Formula	Space group	Case	Theory	Remark	Highest-frequency Γ mode without LO–TO splitting [cm-1]	measured
α-AgGaO<sub>2</sub>	R-3m	-1% uniaxial strain parallel to [11-20]	HSE06 hybrid DFT	without LO-TO splitting	677	unstrained AgGaO2 (3-layer polytype, R-3m): highest zone-centre phonon = 674 cm⁻¹ (powder, Raman)
Al<sub>4</sub>Cu<sub>5</sub>Pt	P3m1	-	SevenNet-l3i5 (machine-learned potential)	without LO-TO splitting	320	-
AlCl3	R-3, #148	-	HSE06+D3	without LO-TO splitting	455	-
CdGeO<sub>5</sub>Zr	C2/c	-	MACE-MPA-0 (machine-learned potential)	without LO-TO splitting	796	-
Cs<sub>2</sub>F<sub>6</sub>Pb	P-3m1	-	vdW-DF3-opt2	without LO-TO splitting	475	-
WHfTiO6	P1	-	DFT (PBEsol)	without LO-TO splitting	974	-
NPdTi<sub>2</sub>	P6<sub>3</sub>/mmc	-	PET-MAD-S 1.6 (machine-learned potential)	without LO-TO splitting	611	-
Ba<sub>2</sub>O<sub>7</sub>V<sub>2</sub>	P-1	-	r2SCAN meta-GGA	without LO-TO splitting	942	-
NiAs-type MgSe	-	-	DFT (PBEsol)	without LO-TO splitting	370	-
Hg<sub>4</sub>PbS<sub>3</sub>Se<sub>2</sub>	C2/m	-	PET-OMat-S (machine-learned potential)	without LO-TO splitting	191	-
Ba3SnS4	Pmm2	at 8 GPa	DFT (PBEsol)	without LO-TO splitting	290	-
AuBa<sub>2</sub>Sr<sub>6</sub>	Fm-3m	-	DFT (PBEsol)	without LO-TO splitting	122	-